Computed values

r²SCAN gives Au3O4 [P21/c] a volume of 14.0 Å³ per atom.

r²SCAN+rVV10 gives Cs₃TaCl₇ [#127] a volume of 32.6 Å³ per atom.

r²SCAN predicts that AuInS₄ [#12] has a volume of 21.4 Å³ per atom.

r²SCAN+U gives Ag3Cr7O12 [P63/mcm] a volume of 11.1 Å³ per atom.

r²SCAN+U predicts that CoTaNbO₆ [#102] has a volume of 11.5 Å³ per atom.

r²SCAN predicts that CoFe₃N₄ [#215] has a volume of 10.6 Å³ per atom.

In the lab, unstrained TiAl2 (Cmmm) shows a volume of 16.09 Å³/atom (diffraction). HSE03 predicts that TiAl₂ [#65] ((100)-plane biaxial strain: -3%) has a volume of 15.1 Å³ per atom.

Experiment gives CsO4Br (I41/amd) a volume of 20.42 Å³/atom (diffraction). r²SCAN-L gives CsO₄Br [#216] a volume of 22.1 Å³ per atom.

r²SCAN+rVV10 predicts that Cs2IBr8 [P-1] has a volume of 38.4 Å³ per atom.

r²SCAN predicts that Pt₃CuZn₄ [#63] has a volume of 13.9 Å³ per atom.

r²SCAN gives LiAlGeS₄ [#82] a volume of 21.9 Å³ per atom.

In experiments on AgAlTe2 (I-42d), the volume is 29.31 Å³/atom (diffraction). HSE predicts that AgAlTe₂ [#115] has a volume of 30.8 Å³ per atom.